First-principles data

rhombohedral Cr2HfMn6Zr3 in R3m; PBEsol+DMFT; electronic specific heat coefficient 73.49 mJ/(mol K²)
tetragonal In3MnTi4 in P4/mmm; r2SCAN; E_hull 49 meV/atom; E_coh per atom 3.86 eV/atom; electronic DOS g(EF) 0.60 per eV per atom; unrenormalized Sommerfeld coefficient γ0 11.36 mJ/(mol K²); mass density 6.97 g/cm3
monoclinic CoMn3N4 in C2/m; r²SCAN, harmonic; ω_upper/ω_lower of the lowest phonon gap (r2SCAN, 1 if none) 1; ZPVE (r²SCAN) 59.8 meV/atom; r²SCAN-calculated S_vib at 298 K 148.0 J/(mol K); harmonic vibrational heat capacity per unit volume at 298 K calculated with r2SCAN 3.82 MJ/(m³·K)
tetragonal MnPd9Pt2 in P4/mmm; r2SCAN; E_hull 19 meV/atom; E_coh per atom 4.43 eV/atom; electronic DOS g(EF) 1.12 per eV per atom; unrenormalized Sommerfeld coefficient γ0 31.8 mJ/(mol K²); mass density 12.97 g/cm3; SOC-corrected formation energy -0.143 eV/atom
tetragonal PbTeZr in P4/nmm; PET-OMAD-S (machine-learned potential); S(298.15 K) 126.15 J/(mol K)
orthorhombic strontium molybdate (SrMoO4) in Cmcm; PBEsol; minimum optical phonon frequency ω_min at the Γ point (imaginary modes negative) 32.76 cm^-1; average linear CTE at 300 K 14.04 ppm/K; average Grüneisen parameter at 300 K 1.009; isobaric heat capacity Cp at T = 300 K 117.18 J/(mol K); S(298.15 K) 147.54 J/(mol K); vs experiment: SrMoO4 (I41/a): linear thermal expansion coefficient 11.5 10⁻⁶/K (powder, 298 to 1273 K, high-temperature X-ray diffraction), Grüneisen parameter 1.034 (Hill average from single-crystal elastic constants, ultrasonic pulse), heat capacity 27.982 cal/(mol K) (298 K), standard entropy 136.6 J/(mol K) (298.15 K, low-temperature calorimetry)
orthorhombic CaCu4Sc2Si4 in Immm; r2SCAN; E_hull 6 meV/atom; E_coh per atom 4.61 eV/atom; electronic DOS g(EF) 0.28 per eV per atom; unrenormalized Sommerfeld coefficient γ0 7.4 mJ/(mol K²); mass density 4.80 g/cm3
orthorhombic GeNi5 in Cmme; PBEsol+DMFT; electronic specific heat coefficient 27.798 mJ/(mol K²)
NbZrSe2Te2 in C2/m; PBEsol+DMFT; electronic specific heat coefficient 8.736 mJ/(mol K²)
monoclinic MoS4Zn in P2/c; PBEsol+DMFT; electronic specific heat coefficient 0.996 mJ/(mol K²)
NaCl-type barium oxide (BaO); r2SCAN; average linear CTE at 300 K 14.45 ppm/K; average Grüneisen parameter at 300 K 1.806; isobaric heat capacity Cp at T = 300 K 48.00 J/(mol K); S(298.15 K) 71.86 J/(mol K); vs experiment: linear thermal expansion coefficient 12.8 10⁻⁶/K, Grüneisen parameter 1.56, heat capacity 11.34 cal/(mol K) (298 K), standard entropy 70.42 J/(mol K) (298 K)
tetragonal Ag2In2La in I4/mmm; r2SCAN; E_hull 39 meV/atom; E_coh per atom 3.27 eV/atom; electronic DOS g(EF) 0.55 per eV per atom; unrenormalized Sommerfeld coefficient γ0 6.50 mJ/(mol K²); mass density 7.85 g/cm3
monoclinic Ru2SnY2 in C2/c; r2SCAN; E_hull 20 meV/atom; E_coh per atom 5.35 eV/atom; electronic DOS g(EF) 0.28 per eV per atom; unrenormalized Sommerfeld coefficient γ0 3.25 mJ/(mol K²); mass density 7.68 g/cm3; SOC-corrected formation energy -0.529 eV/atom
amorphous silicon calcium boron oxynitride (Si0.68Ca0.2B0.12O0.535N0.803); r²SCAN+rVV10 (remark: a learned potential made the glass); vibrational entropy (300 K) 1.56 k_B per atom; energy of zero-point motion 104 meV/atom
orthorhombic Ag2AlBiS4 in Pmn21; r2SCAN; vibrational contribution to the entropy at 50 K 62.4 J/(mol K); vibrational contribution to the entropy at 100 K 128.8 J/(mol K); vibrational contribution to the entropy at 200 K 228.8 J/(mol K); vibrational contribution to the entropy at 298 K 299.2 J/(mol K); vibrational contribution to the entropy at 600 K 432.0 J/(mol K); vibrational contribution to the entropy at 1000 K 532.0 J/(mol K)
orthorhombic GaScSn in Cmcm; r2SCAN; E_hull 108 meV/atom; E_coh per atom 3.82 eV/atom; electronic DOS g(EF) 0.50 per eV per atom; unrenormalized Sommerfeld coefficient γ0 3.51 mJ/(mol K²); mass density 6.18 g/cm3; SOC-corrected formation energy -0.441 eV/atom